Q: What does DFT-r2SCAN give for InAl5P3Sb3 (P3m1)?
A: The V/N is 25.6 Å^3/atom.

Q: What does DFT-r2SCAN give for Cd2Hg4Se3S3 (P1, no. 1)?
A: The V/N is 27.6 Å^3/atom.

Task: estimate the HSE03 result for Ti3Pd5 (P4/mmm) (+2.4% uniaxial strain along [100]).
Answer: V/N 15.3 Å^3/atom

Q: What does DFT-r2SCAN give for Y3Mg2VS8 (R-3m, no. 166)?
A: The V/N is 23.3 Å^3/atom.

Task: estimate the DFT-r2SCAN result for Ge5Si3 (R3m) (+2.4% uniaxial strain along [11-20]).
Answer: V/N 22.0 Å^3/atom

Task: estimate the DFT-r2SCAN result for KF (Fm-3m, no. 225).
Answer: V/N 18.8 Å^3/atom
In the lab, KF (Fm-3m) shows a volume of 19.11 Å³/atom (diffraction).

Q: What does MEAM (force field) give for Fe3Ni (P2/m, no. 10)?
A: The V/N is 11.6 Å^3/atom.

Task: estimate the r²SCAN+rVV10 result for MgNi5As4 (I4_1md, no. 109).
Answer: V/N 14.0 Å^3/atom

Q: What does DFT-HSE06 give for MgZn2P2 (P-3m1, no. 164)?
A: The V/N is 17.5 Å^3/atom.

Q: What does DFT-r2SCAN give for Hf2TiPd4Sb4 (I-42m, no. 121)?
A: The V/N is 22.1 Å^3/atom.

Q: What does DFT-r2SCAN give for Ti7TaC8 (Fm-3m)?
A: The V/N is 10.3 Å^3/atom.

Q: What does optPBE-vdW give for BaO2 (Fm-3m, no. 225)?
A: The V/N is 20.2 Å^3/atom.
When BaO2 (I4/mmm) is measured, the volume is 16.52 Å³/atom (diffraction).

Q: What does DFT-r2SCAN give for Ta2N3 (Cm, no. 8) (no spin)?
A: The V/N is 12.4 Å^3/atom.

Task: estimate the DFT-r2SCAN result for Ti4CSb2P (P-3m1, no. 164).
Answer: V/N 16.4 Å^3/atom

Q: What does DFT-r2SCAN give for PtS2 (Fd-3m, no. 227)?
A: The V/N is 20.8 Å^3/atom.
In the lab, PtS2 (P-3m1) shows a volume of 18.26 Å³/atom (diffraction).

Task: estimate the DFT-r2SCAN result for SiPd2 (I4/mmm, no. 139).
Answer: V/N 14.0 Å^3/atom
As measured, SiPd2 (P-62m) has a volume of 13.94 Å³/atom (diffraction).

Task: estimate the PET-MAD-S 1.6 (machine-learned potential) result for Pd3Au3Ga2 (P-62m, no. 189).
Answer: V/N 15.8 Å^3/atom

Q: What does DFT-r2SCAN give for MgPtCuAl (F-43m)?
A: The V/N is 14.4 Å^3/atom.

Task: estimate the optB88-vdW result for ZrV2C (Cmcm, no. 63).
Answer: V/N 12.9 Å^3/atom

Q: What does GFN1-xTB (tight binding) give for GaAl3As3Sb (P3m1, no. 156) (-1.2% biaxial strain in the (0001) plane)?
A: The V/N is 22.8 Å^3/atom.

Q: What does r²SCAN+U+rVV10 give for römerite (Fe3(SO4)4·14H2O)?
A: The V/N is 9.0 Å^3/atom.
In the lab, it shows a volume of 9.45 Å³/atom (diffraction).

Task: estimate the DFT-r2SCAN result for Ga2Al2B3Sb7 (I-4m2, no. 119).
Answer: V/N 24.1 Å^3/atom

Q: What does r²SCAN+rVV10 give for CsNaLaCl5 (C2/c, no. 15)?
A: The V/N is 35.0 Å^3/atom.

Q: What does DFT (LDA) give for LaHBrI (R3m, no. 160)?
A: The V/N is 25.9 Å^3/atom.